Simulation summary

## Ca₄Ta₂O₉ (P3̄c1)
harmonic phonons in HSE06 (as a correction to r2SCAN's) results
vibrational entropy at 298 K by HSE06: 294 J/(mol K)
harmonic heat capacity at 298 K by HSE06: 291 J/(mol K)
ratio of the lowest phonon gap's upper edge to its lower (1 if there is no gap) by HSE06: 1
highest phonon at Γ without the LO shift by HSE06: 788 cm⁻¹
most imaginary phonon (negative, or 0 if there is none) by HSE06: 0 cm⁻¹
lowest optical phonon at Γ (negative if imaginary) by HSE06: 65 cm⁻¹

## 2H-indium monoarsenide (InAs)
PET-OMAD-S (machine-learned potential) results
entropy at 298.15 K: 79.58 J/(mol K)
measured: InAs (F-43m): standard entropy = 75.5 J/(mol K) (298.15 K, adiabatic calorimetry)

## Sc₃NiZn₂ (P3̄m1), at 12 GPa
PBEsol+DMFT results
electronic heat capacity coefficient γ: 9.186 mJ/(mol K²)

## ScAuPd₄ (F4̄3m)
PBEsol+DMFT results
electronic heat capacity coefficient γ: 9.456 mJ/(mol K²)

## CaCo₃B (Pm3̄m)
PBEsol+DMFT results
electronic heat capacity coefficient γ: 75.35 mJ/(mol K²)

## HoMn2 (P63/mmc)
DFT (r2SCAN) results
energy above hull: 11 meV/atom
states at Fermi level: 0.77 per eV per atom
unenhanced Sommerfeld coefficient: 5.40 mJ/(mol K²)
density: 7.73 g/cm³
net moment without 4f moments: 0.00 μB per formula unit

## MgInSn4 (P21/c)
DFT (r2SCAN) results
energy above hull: 177 meV/atom
cohesive energy: 2.75 eV/atom
states at Fermi level: 0.46 per eV per atom
unenhanced Sommerfeld coefficient: 6.42 mJ/(mol K²)
density: 6.41 g/cm³
formation energy with spin-orbit coupling: 0.115 eV/atom

## SrTiIrO₆ (P312)
DFT (r2SCAN) results
vibrational entropy (50 K): 18.9 J/(mol K)
vibrational entropy (100 K): 55.8 J/(mol K)
vibrational entropy (200 K): 127.8 J/(mol K)
vibrational entropy (298 K): 189.9 J/(mol K)
vibrational entropy (600 K): 324.0 J/(mol K)
vibrational entropy (1000 K): 433.8 J/(mol K)

## Sc₅ZrCo₄ (Cm), double counting: fixed, bands: r2scan, kelvin: 600
r2SCAN+DMFT at 600 K with a fixed double counting results
magnetic ions' share of the states at the poorer edge of the gap by DMFT, taken as 0 if there is no gap or a wide band sets it: 0.00 %
electronic heat capacity coefficient by DMFT: 27.5 mJ/(mol K²)

## CaCuAuP (P4/nmm)
DFT (r2SCAN) results
energy above hull: 71 meV/atom
cohesive energy: 3.89 eV/atom
states at Fermi level: 0.35 per eV per atom
unenhanced Sommerfeld coefficient: 3.28 mJ/(mol K²)
density: 7.34 g/cm³
formation energy with spin-orbit coupling: -0.696 eV/atom

## W₈₀N₂₀ glass
DFT (r2SCAN) results
remark: a learned potential made the glass
vibrational entropy at 300 K: 3.85 k_B per atom
zero-point energy: 40.5 meV/atom

## Pb15MgTe16 (Im-3m)
r2SCAN, harmonic results
ratio of the lowest phonon gap's upper edge to its lower (1 if there is no gap) by r2SCAN: 1.13
zero-point energy by r2SCAN: 12.3 meV per atom
vibrational entropy at 298 K by r2SCAN: 1795 J/(mol K)

## 413 MAX phase AlTi₄N₃
DFT (r2SCAN) results
electron phonon coupling lambda: 0.12
three lowest branches share of lambda: 10 %
superconducting temperature: 0.00 K
superconducting temperature anisotropic: 0.00 K
Sommerfeld coefficient with phonon enhancement: 2.8 mJ/(K² mol of formula units)
states of both spins at Fermi level: 0.13 per eV per atom
measured: Sommerfeld coefficient = 8.08 mJ/(mol K²)

## NbMnPd₄ (C2/m)
DFT (r2SCAN) results
energy above hull: 73 meV/atom
cohesive energy: 4.75 eV/atom
states at Fermi level: 0.52 per eV per atom
unenhanced Sommerfeld coefficient: 7.44 mJ/(mol K²)
density: 10.42 g/cm³

## Fe₃Sn₂Ge (P6/mmm)
DFT (r2SCAN) results
energy above hull: 117 meV/atom
cohesive energy: 4.00 eV/atom
states at Fermi level: 0.45 per eV per atom
unenhanced Sommerfeld coefficient: 6.30 mJ/(mol K²)
density: 7.63 g/cm³
formation energy with spin-orbit coupling: 0.067 eV/atom

## WC-type molybdenum monocarbide (MoC)
PBEsol+DMFT results
electronic heat capacity coefficient γ: 1.026 mJ/(mol K²)
measured: MoC (phase not stated): Sommerfeld coefficient = 4.4 mJ/(mol K²) (nearly stoichiometric, composition closest to 1:1)

## Ni₇S₁₆ (R3̄), double counting: fixed, kelvin: 600
PBEsol+DMFT at 600 K with a fixed double counting results
magnetic ions' share of the states at the poorer edge of the gap by DMFT, taken as 0 if there is no gap or a wide band sets it: 0.00 %
electronic heat capacity coefficient by DMFT: 71 mJ/(mol K²)

## Ti₃In₂(0001) surface (R3̄m), 9.8 Å film
PBEsol+DMFT results
electronic heat capacity coefficient γ: 11.730 mJ/(mol K²)

## GaCr₃Se₆ (P3m1)
DFT (r2SCAN) results
energy above hull: 15 meV/atom
cohesive energy: 3.65 eV/atom
states at Fermi level: 0.23 per eV per atom
unenhanced Sommerfeld coefficient: 5.4 mJ/(mol K²)
density: 5.33 g/cm³

## V₄FeRh (P4/mmm)
DFT (r2SCAN) results
energy above hull: 71 meV/atom
cohesive energy: 5.01 eV/atom
states at Fermi level: 0.76 per eV per atom
unenhanced Sommerfeld coefficient: 10.74 mJ/(mol K²)
density: 7.60 g/cm³

## NbIn (P2₁/m)
DFT (r2SCAN) results
energy above hull: 77 meV/atom
cohesive energy: 4.45 eV/atom
states at Fermi level: 0.34 per eV per atom
unenhanced Sommerfeld coefficient: 1.60 mJ/(mol K²)
density: 8.79 g/cm³

## CoCrP₂ (Pmc2₁)
PBEsol+DMFT results
electronic heat capacity coefficient γ: 18.160 mJ/(mol K²)

## Sr2Ni4SnSi (P-3m1)
DFT (r2SCAN) results
energy above hull: 146 meV/atom
cohesive energy: 4.12 eV/atom
states at Fermi level: 0.58 per eV per atom
unenhanced Sommerfeld coefficient: 10.88 mJ/(mol K²)
density: 5.78 g/cm³
formation energy with spin-orbit coupling: -0.356 eV/atom

## ZrTiSi(100) surface (P4/nmm), 3.8 Å film
PBEsol+DMFT results
electronic heat capacity coefficient γ: 14.493 mJ/(mol K²)

## Ga₂TeS₂ (I4₁md)
r2SCAN+rVV10 results
vibrational entropy (50 K): 24.5 J/(mol K)
vibrational entropy (100 K): 61.0 J/(mol K)
vibrational entropy (200 K): 121.0 J/(mol K)
vibrational entropy (298 K): 164.5 J/(mol K)
vibrational entropy (600 K): 247.0 J/(mol K)
vibrational entropy (1000 K): 309.5 J/(mol K)

## K₃NdAs₂S₈ (C2/c)
r2SCAN+rVV10 results
isochoric heat capacity (50 K): 115 J/(mol K)
isochoric heat capacity (100 K): 210 J/(mol K)
isochoric heat capacity (200 K): 291 J/(mol K)
isochoric heat capacity (298 K): 319 J/(mol K)
isochoric heat capacity (600 K): 342 J/(mol K)
isochoric heat capacity (1000 K): 346 J/(mol K)

## A-site-ordered perovskite YCu₃Mn₄O₁₂
r2SCAN+U results
energy above hull: 11 meV/atom
states at Fermi level: 0.17 per eV per atom
unenhanced Sommerfeld coefficient: 8.0 mJ/(mol K²)
density: 6.01 g/cm³

## CrTa₂Te₂Se₄ (Pc)
r2SCAN+rVV10 results
energy above hull: 62 meV/atom
cohesive energy: 4.72 eV/atom
states at Fermi level: 0.39 per eV per atom
unenhanced Sommerfeld coefficient: 8.37 mJ/(mol K²)
density: 7.71 g/cm³
formation energy with spin-orbit coupling: -0.694 eV/atom

## Ba₂SrAl₂Si₂ (Immm)
DFT (r2SCAN) results
energy above hull: 1 meV/atom
cohesive energy: 3.67 eV/atom
states at Fermi level: 0.31 per eV per atom
unenhanced Sommerfeld coefficient: 5.18 mJ/(mol K²)
density: 3.70 g/cm³

## MoCr₄Ru (F4̄3m)
DFT (r2SCAN) results
energy above hull: 297 meV/atom
cohesive energy: 4.03 eV/atom
states at Fermi level: 0.97 per eV per atom
unenhanced Sommerfeld coefficient: 13.68 mJ/(mol K²)
density: 8.97 g/cm³

## Co5Pt4 (I4/mmm)
PBEsol+DMFT results
electronic heat capacity coefficient γ: 188.01 mJ/(mol K²)

## Ag₃Au₁₂Al (P4/mmm)
DFT (r2SCAN) results
energy above hull: 19 meV/atom
cohesive energy: 3.42 eV/atom
states at Fermi level: 0.29 per eV per atom
unenhanced Sommerfeld coefficient: 11.0 mJ/(mol K²)
density: 16.33 g/cm³
formation energy with spin-orbit coupling: -0.094 eV/atom